crystal & symmetry & case & experiment & functional & remark & result \\
\hline
rhombohedral O12 Sc6 V1 & #148 & - & - & DFT-r2SCAN & - & energy above the ground-state hull 100 meV atom⁻¹; atomization energy per atom 6.74 eV per atom; DOS at E$_F$ 0.43 per eV per atom; γ$_{bare}$ 19.4 mJ/(mol K²); ρ 4.06 g cm⁻³ \\
triclinic Be3 O5 Si1 & #2 & - & - & harmonic phonons in HSE06 (as a correction to r2SCAN's) & - & high-to-low edge ratio of the lowest-lying vibrational band gap with the HSE06 hybrid functional (1 for a gapless spectrum) 1; zero-point vibrational energy calculated with HSE06 111.8 meV atom⁻¹; lattice vibrational entropy at 298 K from HSE06 harmonic phonons 82.8 J/(mol K); heat capacity at 298 K in the harmonic approximation (HSE06) 121.5 J/(mol K) \\
hexagonal N5 Nb2 V3 & #187 & - & - & PBEsol+DMFT & - & Sommerfeld coefficient 2.40 mJ/(mol K²) \\
tetragonal Mn2 Pd9 Y1 & #123 & - & - & DFT-r2SCAN & - & energy above the ground-state hull 18 meV atom⁻¹; atomization energy per atom 4.48 eV per atom; DOS at E$_F$ 0.67 per eV per atom; γ$_{bare}$ 18.8 mJ/(mol K²); ρ 10.23 g cm⁻³ \\
rock-salt LuTe & Fm-3m & - & - & r2SCAN+rVV10 & - & energy above the ground-state hull 68 meV atom⁻¹; atomization energy per atom 4.81 eV per atom; DOS at E$_F$ 0.53 per eV per atom; γ$_{bare}$ 2.48 mJ/(mol K²); ρ 9.35 g cm⁻³; E$_{form}$ (SOC) -1.248 eV per atom \\
hexagonal As4 La1 Pd6 & #187 & - & - & DFT-r2SCAN & - & energy above the ground-state hull 58 meV atom⁻¹; atomization energy per atom 4.25 eV per atom; DOS at E$_F$ 0.46 per eV per atom; γ$_{bare}$ 11.9 mJ/(mol K²); ρ 9.38 g cm⁻³ \\
monoclinic Mg2 O4 V1 & #8 & - & - & r2SCAN, harmonic, at constant volume & - & r2SCAN harmonic phonon heat capacity at 298 K 128.1 J/(mol K) \\
tetragonal Li1 P1 Rh1 & #129 & - & - & DFT-r2SCAN & - & energy above the ground-state hull 82 meV atom⁻¹; atomization energy per atom 4.27 eV per atom; DOS at E$_F$ 0.68 per eV per atom; γ$_{bare}$ 4.77 mJ/(mol K²); ρ 5.21 g cm⁻³ \\
Ag6Sn & R-3m & - & - & DFT-r2SCAN & - & energy above the ground-state hull 37 meV atom⁻¹; atomization energy per atom 2.89 eV per atom; DOS at E$_F$ 0.25 per eV per atom; γ$_{bare}$ 4.20 mJ/(mol K²); ρ 9.97 g cm⁻³; E$_{form}$ (SOC) 0.039 eV per atom \\
cubic Ho1 In3 & #221 & - & - & DFT-r2SCAN & - & phonon entropy S$_{ph}$(50 K) 31.2 J/(mol K); phonon entropy S$_{ph}$(100 K) 81.2 J/(mol K); phonon entropy S$_{ph}$(200 K) 144.8 J/(mol K); phonon entropy S$_{ph}$(298 K) 183.2 J/(mol K); phonon entropy S$_{ph}$(600 K) 252.4 J/(mol K); phonon entropy S$_{ph}$(1000 K) 303.2 J/(mol K) \\
orthorhombic Au7 Pd5 Sr1 & #44 & - & - & DFT-r2SCAN & - & energy above the ground-state hull 39 meV atom⁻¹; atomization energy per atom 3.83 eV per atom; DOS at E$_F$ 0.41 per eV per atom; γ$_{bare}$ 12.7 mJ/(mol K²); ρ 14.09 g cm⁻³; E$_{form}$ (SOC) -0.268 eV per atom \\
hexagonal Ba1 Ce1 N2 & #194 & - & - & DFT-r2SCAN & - & phonon entropy S$_{ph}$(50 K) 12.4 J/(mol K); phonon entropy S$_{ph}$(100 K) 40.4 J/(mol K); phonon entropy S$_{ph}$(200 K) 88.8 J/(mol K); phonon entropy S$_{ph}$(298 K) 123.2 J/(mol K); phonon entropy S$_{ph}$(600 K) 189.2 J/(mol K); phonon entropy S$_{ph}$(1000 K) 239.2 J/(mol K) \\
Pd8SbTe2 & C2/m & (100) surface, 7.1 Å film & - & PBEsol+DMFT & - & Sommerfeld coefficient 6.62 mJ/(mol K²) \\
rhombohedral Cr1 F6 Zn1 & #148 & - & - & r2SCAN+U & - & phonon entropy S$_{ph}$(50 K) 13.6 J/(mol K); phonon entropy S$_{ph}$(100 K) 48.8 J/(mol K); phonon entropy S$_{ph}$(200 K) 123.2 J/(mol K); phonon entropy S$_{ph}$(298 K) 183.2 J/(mol K); phonon entropy S$_{ph}$(600 K) 308.0 J/(mol K); phonon entropy S$_{ph}$(1000 K) 406.4 J/(mol K) \\
Sc4Pt2PdLi & R-3m & on the lattice of Sc4Pt2PdCu & - & PBEsol+DMFT & - & Sommerfeld coefficient 16.576 mJ/(mol K²) \\
monoclinic S2 Se1 Te1 Ti2 & #6 & - & - & PBEsol+DMFT & - & Sommerfeld coefficient 7.002 mJ/(mol K²) \\
hexagonal C2 Ge1 In1 Ta4 & #187 & - & - & DFT-r2SCAN & - & energy above the ground-state hull 46 meV atom⁻¹; atomization energy per atom 7.16 eV per atom; DOS at E$_F$ 0.36 per eV per atom; γ$_{bare}$ 6.80 mJ/(mol K²); ρ 13.08 g cm⁻³; E$_{form}$ (SOC) -0.494 eV per atom \\
β-NiZn & #221 & - & - & r2SCAN+DMFT at 600 K with a fixed double counting & - & magnetic-ion contribution to the states at the poorer edge of the DMFT gap (0 if there is no gap or a wide band sets it) 0.00 %; electronic heat capacity coefficient by DMFT 3.08 mJ/(mol K²) \\
hexagonal N6 Ta2 V1 Zr3 & #187 & - & - & PBEsol+DMFT & - & Sommerfeld coefficient 16.61 mJ/(mol K²) \\
rhombohedral Bi2Se3 & R-3m & - & density = 7.5 g/cm³, bulk modulus = 32.9 GPa (powder, equation-of-state fit), heat capacity = 124.3 J/(mol K) (298 K) & r2SCAN+rVV10 & - & density at 300 K 7.38 g cm⁻³; static-lattice bulk modulus 31 GPa; bulk modulus of elasticity at 0 K 30 GPa; bulk modulus of elasticity at 300 K 26 GPa; C$_p$(300 K) 123.5 J/(mol K); specific heat (300 K) 0.188 J/g·K \\
TlMnSe2 & R-3m & - & - & DFT-r2SCAN & - & energy above the ground-state hull 11 meV atom⁻¹; atomization energy per atom 3.26 eV per atom; DOS at E$_F$ 0.32 per eV per atom; γ$_{bare}$ 3.00 mJ/(mol K²); ρ 7.25 g cm⁻³; E$_{form}$ (SOC) -0.641 eV per atom \\
Ti4Fe3Co & Pmmm & - & - & DFT-r2SCAN & - & energy above the ground-state hull 9 meV atom⁻¹; atomization energy per atom 4.95 eV per atom; DOS at E$_F$ 0.44 per eV per atom; γ$_{bare}$ 8.32 mJ/(mol K²); ρ 6.64 g cm⁻³ \\
monoclinic Ge4 Sc9 Si12 W11 & #6 & - & - & a learned potential, quasi-harmonic to first order, at constant pressure, on a structure that the potential relaxed and DFT didn't & - & C$_p$ at 300 K (MLIP) 799 J/(mol K) \\
tetragonal Ga1 Ir2 Sn1 Sr1 & #129 & - & - & DFT-r2SCAN & - & energy above the ground-state hull 28 meV atom⁻¹; atomization energy per atom 5.00 eV per atom; DOS at E$_F$ 0.38 per eV per atom; γ$_{bare}$ 4.50 mJ/(mol K²); ρ 10.61 g cm⁻³; E$_{form}$ (SOC) -0.549 eV per atom \\
tetragonal Ag2 Sc1 Sn1 & #123 & - & - & DFT-r2SCAN & - & energy above the ground-state hull 98 meV atom⁻¹; atomization energy per atom 3.53 eV per atom; DOS at E$_F$ 0.49 per eV per atom; γ$_{bare}$ 4.60 mJ/(mol K²); ρ 7.92 g cm⁻³; E$_{form}$ (SOC) -0.277 eV per atom \\
hexagonal Cu1 Si1 Y1 & #194 & - & - & DFT-r2SCAN & - & phonon entropy S$_{ph}$(50 K) 7.2 J/(mol K); phonon entropy S$_{ph}$(100 K) 28.8 J/(mol K); phonon entropy S$_{ph}$(200 K) 66.9 J/(mol K); phonon entropy S$_{ph}$(298 K) 93.3 J/(mol K); phonon entropy S$_{ph}$(600 K) 143.4 J/(mol K); phonon entropy S$_{ph}$(1000 K) 181.2 J/(mol K) \\
KTi3F9 & C2 & - & - & r2SCAN+U & - & energy above the ground-state hull 41 meV atom⁻¹; DOS at E$_F$ 0.24 per eV per atom; γ$_{bare}$ 7.3 mJ/(mol K²); ρ 2.91 g cm⁻³ \\
B2 ScAl & - & - & - & r2SCAN, harmonic, at constant volume & - & r2SCAN harmonic phonon heat capacity at 298 K 45.0 J/(mol K) \\
amorphous Si40Al31Hf29 oxynitride with 26% N & - & - & - & r2SCAN+rVV10 & a learned potential made the glass & vibrational contribution to the entropy at 300 K 1.83 k_B per atom; zero point energy E$_{ZP}$ 90.8 meV atom⁻¹ \\
a-As$_{21}$Se$_{79}$ & - & - & - & r2SCAN+rVV10 & a learned potential made the glass & vibrational contribution to the entropy at 300 K 5.23 k_B per atom; zero point energy E$_{ZP}$ 25.1 meV atom⁻¹ \\
triclinic Co3 Mn2 Pt3 Re1 V3 & #2 & - & - & PBEsol+DMFT & - & Sommerfeld coefficient 99.66 mJ/(mol K²) \\
orthorhombic Al1 Ca1 Sr1 & #63 & - & - & DFT-r2SCAN & - & energy above the ground-state hull 39 meV atom⁻¹; atomization energy per atom 2.64 eV per atom; DOS at E$_F$ 0.69 per eV per atom; γ$_{bare}$ 4.89 mJ/(mol K²); ρ 2.24 g cm⁻³ \\